DFT results

Compound; Symmetry; Case; Functional; Remark; Result; measured
MgNiRhIn; F-43m; -; r2SCAN; -; magnetic moment 0.07 μB per atom; -
monolayer phosphorene contacted by TiTe2; -; -; r2SCAN+rVV10; -; "unrelaxed W_sep 0.298 J/m²; interface distance d 3.55 Å; work function Φ of the contact 5.02 eV; vacuum level shift on adding the 2D layer 0.0142 eV"; -
copper(II) chloride (CuCl2); P21/c; -; r2SCAN+U; -; "largest local moment 0.54 μ_B; saturation magnetic polarisation Js 0.00 T; energy change from FM to the most stable non-FM ordering -51.8 meV per magnetic atom"; CuCl2 (C2/m): ordered moment 0.5 μB (for Cu, at 2 K, by neutron diffraction, on a powder)
LiCl·H2O; Cmcm; -; r2SCAN; -; bulk modulus 30 GPa; -
Na2Cu2NpTe4; P-1; -; r2SCAN+rVV10; -; "3d orbital population per Cu atom (occupied states) 9.8; normalized first moment of the occupied Cu 3d projected density of states about the VBM -2.18 eV; 6d orbital population per Np atom (occupied states) 2.5; 5f orbital population per Np atom (occupied states) 4.1; normalized first moment of the occupied Np 5f projected density of states about the VBM -1.06 eV; 5s orbital population per Te atom (occupied states) 1.7"; -
IrSbAs; P21/c; -; r2SCAN; -; "electron effective mass me* along the b direction 0.30 m_0; effective mass of electrons in the [10−1] direction 0.38 m_0; effective mass of electrons in the [101] direction 1.2 m_0"; -
Y2ScSb2; P4/mbm; -; r2SCAN+rVV10; -; "magnitude of ms(Sc) with SOC 0.24 μ_B; net spin magnetic moment including spin–orbit interaction 0.88 μB per formula unit"; -
Ge2OF2; C2/m; holes; r2SCAN+SOC; -; "largest ratio of power factor to scattering time at 300 K 18 ×10¹⁰ W/(m K² s); largest ratio of power factor to scattering time at 600 K 37 ×10¹⁰ W/(m K² s); largest ratio of power factor to scattering time at 900 K 49 ×10¹⁰ W/(m K² s)"; -
delafossite LaCuO2; -; -; HSE06+D3; -; V/N 17.6 A^3/atom; volume 18.10 Å³/atom (diffraction)
C8H16Br4S4Sn; Cmcm; -; r2SCAN+rVV10; -; "44 component of the elastic stiffness tensor in Voigt notation 8.2 GPa; 55 component of the elastic stiffness tensor in Voigt notation 13.3 GPa; 66 component of the elastic stiffness tensor in Voigt notation 7.0 GPa"; -
Nb4V3Rh; P4/mmm; -; r2SCAN; -; V/N 15.7 A^3/atom; -
K2NaI3; Immm; -; DD-PBE0; -; calculated bandgap 6.03 eV; -
Pr2Zn5Sn; Cmcm; -; r2SCAN; -; "unscreened free-electron (Drude) plasma energy 2.93 eV; lowest unscreened intraband plasma energy over electric-field directions 1.98 eV; lowest volume plasmon energy Ep 13.14 eV; −ε1/ε2 at 633 nm 0.03; solar absorptance of an opaque sample 44 %; VLT (10 nm film) 25 %"; -
EuPSe3; P21/c; at 300 K; r2SCAN+rVV10; -; "lattice thermal conductivity 1.2 W/(m·K); isotopically pure κph 1.2 W/(m·K); phonon thermal conductivity κph in grains of size 100 nm 0.85 W/(m·K); phonon thermal diffusivity 0.79 mm²/s; isochoric heat capacity per unit volume 1.48 MJ/(m³ K); anharmonic linewidth/frequency (heat-capacity-weighted, %) 2.0"; -
PdPt2Au9; P4/mmm; -; r2SCAN; -; "reflectance dip wavelength 520 nm; dip reflectivity R_dip 50 %"; -
BaMg2Sn2; P4/nmm; -; r2SCAN+SOC; The undoped crystal's own electrons and holes change the coefficient by 10 μV/K or more up to 10²¹ per cm³ at 300 K, up to 10²¹ at 600 K and up to 10²¹ at 900 K, and the second set's often at heavier doping and lower temperature too. Those values, of which some even have their sign reversed, hang on the overlap, and on giving electrons and holes the same relaxation time. r2SCAN can close a real gap. HSE06 gives these bands no gap; "undoped a-axis Seebeck coefficient at 300 K 3 μV/K; undoped a-axis Seebeck coefficient at 600 K 2 μV/K"; -
orthorhombic silver nitrate; -; -; r2SCAN; -; "hydrostatic pressure coefficient of the energy gap 31.9 meV/GPa; calculated band gap volume deformation potential -1.01 eV; calculated rate of change of the minimum vertical gap with the natural logarithm of volume -1.01 eV; bulk modulus 31.6 GPa"; bulk modulus 28.8 GPa
Li2Ni3O6; P-1; -; r2SCAN+U; -; magnetic moment 0.00 μB per atom; -
Sn(SO4)2; P21/c; -; r2SCAN; -; "hole effective mass at 9° from the a* axis 14 m_0; effective hole mass parallel to b 24 m_0"; -
GaSnTaO6; P-31c; -; r2SCAN; -; "shear elastic modulus 105 GPa; E 272 GPa; Poisson's ratio 0.29; ρ 7.75 g/cm³; bulk modulus 214 GPa; universal anisotropy factor AU 0.14"; -
CrRh2Pd; P4/mmm; -; r2SCAN; -; "Vzz(Cr) -1.30 ×10²¹ V/m²; asymmetry parameter of the electric field gradient at Cr 0.00; magnitude of the Cr quadrupole coupling constant 4.72 MHz; position of the highest-frequency peak in the chromium NQR spectrum 2.36 MHz; Vzz(Rh) 1.18 ×10²¹ V/m²; asymmetry parameter of the electric field gradient at Rh 0.00"; -
Bi2CuSbO6; P21/c; Si_Sb; r2SCAN with HSE06 band edges; further charges may be stable; "no. of unpaired e⁻ (charge 0) 1; no. of unpaired e⁻ (charge -1) 0.00"; -
LaFeNiSi2; I-4m2; -; r2SCAN; -; "Vzz(Ni) -0.13 ×10²¹ V/m²; asymmetry parameter of the electric field gradient at Ni 0.58; magnitude of the Ni quadrupole coupling constant 0.504 MHz; position of the highest-frequency peak in the nickel NQR spectrum 0.266 MHz; Vzz(Si) 3.54 ×10²¹ V/m²; asymmetry parameter of the electric field gradient at Si 0.51"; -
Mg2GaSbN4; Pmn21; V_Ga, μi fixed by the host's decomposition phases; r2SCAN with HSE06 band edges; further charges may be stable; "E_form at the VBM (q = +1) 3.37 eV; E_form at the VBM (q = 0) 5.43 eV; E_form at the VBM (q = -1) 7.11 eV; E_form at the VBM (q = -2) 9.99 eV; E_form at the VBM (q = -3) 12.57 eV"; -
PdWO4; Pnma; -; r2SCAN+U; -; magnetic moment 0.00 μB per atom; -
Li4PbCu3F12; Im-3; -; r2SCAN+U; -; "2p orbital population per F atom (occupied states) 5.7; normalized first moment of the occupied F 2p projected density of states about the VBM -2.65 eV"; -
LiZnGaF6; P42nm; -; r2SCAN; -; "2p orbital population per F atom (occupied states) 5.7; normalized first moment of the occupied F 2p projected density of states about the VBM -2.29 eV"; -
K5Cu3O4; P-1; -; r2SCAN+U, harmonic; -; "softest zone-centre optic mode frequency (r²SCAN+U, negative when imaginary) 29 cm⁻¹; r2SCAN+U maximum zone-center phonon frequency without the nonanalytic correction 624 cm⁻¹; min ωph(q) over cell-doubling q (r2SCAN+U, < 0 if imaginary) 15 cm⁻¹; r2SCAN+U most negative phonon frequency (0 if no imaginary modes) 0 cm⁻¹; maximum phonon frequency ω_max calculated with r²SCAN+U 655 cm⁻¹; r²SCAN+U mean phonon frequency ⟨ω⟩ 217 cm⁻¹"; -
Fm-3m Li2S(111) on P63/mmc MoTe2(0001); -; -; r2SCAN+rVV10; -; "work of separation 0.272 J/m²; minimum interfacial distance 3.17 Å; interfacial dipole shift -0.236 eV"; -
ordered CdS0.5Se0.5; R3m; biaxially strained by +1.5% in the (0001) plane; PET-OMat-S (machine-learned potential); -; V/N 28.5 A^3/atom; -
monoclinic RbCN; Cc; -; r2SCAN; -; electron effective mass 1.05 m_0; -
(ClO2)RuF6; P2/c; -; r2SCAN+rVV10; -; "shear elastic modulus 10.3 GPa; E 26.2 GPa; Poisson's ratio 0.27; ρ 3.45 g/cm³; bulk modulus 18.2 GPa; universal anisotropy factor AU 1.3"; -